Calculated properties

rhombohedral cesium germanium chloride (space group No. 160) by r²SCAN+rVV10 → cell volume per atom 30.8 Å³ per atom
LuPaOs$_{2}$ intermetallic (space group No. 225), without spin polarization by r2SCAN meta-GGA → cell volume per atom 19.6 Å³ per atom
titanium antimonide (Ti$_{7}$Sb) (space group No. 229) by DFT (PBE) → cell volume per atom 17.6 Å³ per atom
LaZrBi intermetallic (space group No. 129) by DFT (PBE) → cell volume per atom 29.6 Å³ per atom
ordered Sc$_{0.5}$Al$_{0.5}$N (space group No. 166) by DFT (PBEsol) → cell volume per atom 9.7 Å³ per atom
Fe$_{3}$Pt$_{2}$Pd$_{3}$Ag$_{4}$ intermetallic (space group No. 10) by DFT (PBEsol) (remark: not the ground state) → cell volume per atom 14.8 Å³ per atom
HfSiC$_{2}$ (space group No. 160) by r2SCAN meta-GGA → cell volume per atom 13.1 Å³ per atom
hexagonal erbium disilicide by DFT (PBEsol) → cell volume per atom 17.8 Å³ per atom
Ti$_{4}$Ta$_{3}$V intermetallic (space group No. 229) by r2SCAN meta-GGA → cell volume per atom 17.3 Å³ per atom
TiAlCu$_{2}$ intermetallic (space group No. 99) by DFT (PBEsol) → cell volume per atom 13.4 Å³ per atom; vs measured: TiAlCu2 (Fm-3m): volume = 13.66 Å³/atom (diffraction)
Na$_{3}$Fe$_{2}$SbO$_{6}$ (space group No. 12) by r²SCAN+U → cell volume per atom 11.4 Å³ per atom; vs measured: volume = 11.28 Å³/atom (298 K, diffraction)
Tl6TeS2 (space group P31m) by r²SCAN+rVV10 → cell volume per atom 30.7 Å³ per atom
barium gold phosphide (Ba$_{7}$Au$_{5}$P$_{6}$) (space group No. 156), without spin polarization by DFT (PBE) → cell volume per atom 29.8 Å³ per atom
A15 trimolybdenum silicide (space group No. 223) by DFT (PBE) → cell volume per atom 14.8 Å³ per atom; vs measured: volume = 14.58 Å³/atom (diffraction)
zinc-blende cadmium sulfide, under uniaxial strain of +2.4% in the [111] direction by DFT (PBEsol) → cell volume per atom 25.0 Å³ per atom; vs measured: unstrained CdS (F-43m): volume = 24.81 Å³/atom (diffraction)
RbTlO2 (space group R-3m) by DFT (PBEsol) → cell volume per atom 16.6 Å³ per atom
potassium gadolinium sulfide (KGd$_{5}$S$_{6}$) (space group No. 164) by r2SCAN meta-GGA → cell volume per atom 23.2 Å³ per atom
LuZrO$_{3}$F (space group No. 4) by r2SCAN meta-GGA → cell volume per atom 12.4 Å³ per atom
barium mercury tin sulfide (BaHgSnS$_{4}$) (space group No. 40) by DFT (PBE) → cell volume per atom 29.3 Å³ per atom; vs measured: BaHgSnS4 (Pnn2): volume = 27.66 Å³/atom (diffraction)
LiAlSi$_{2}$O$_{6}$ (space group No. 15) by DFT (PBE) → cell volume per atom 10.1 Å³ per atom; vs measured: volume = 9.73 Å³/atom (293 K, diffraction)
GdMg$_{4}$CuAg$_{4}$ intermetallic (space group No. 83) by r2SCAN meta-GGA → cell volume per atom 18.9 Å³ per atom
niobium titanium nitride (NbTi$_{3}$N$_{4}$) (space group No. 123) by GFN1-xTB (tight binding) → cell volume per atom 8.6 Å³ per atom
NaLaRe2O6 (space group Pmn21) by r2SCAN meta-GGA → cell volume per atom 12.0 Å³ per atom
zinc-blende indium phosphide, 4 GPa by DFT (PBEsol) → cell volume per atom 24.0 Å³ per atom; vs measured: InP (F-43m) at ambient pressure: volume = 25.41 Å³/atom (diffraction)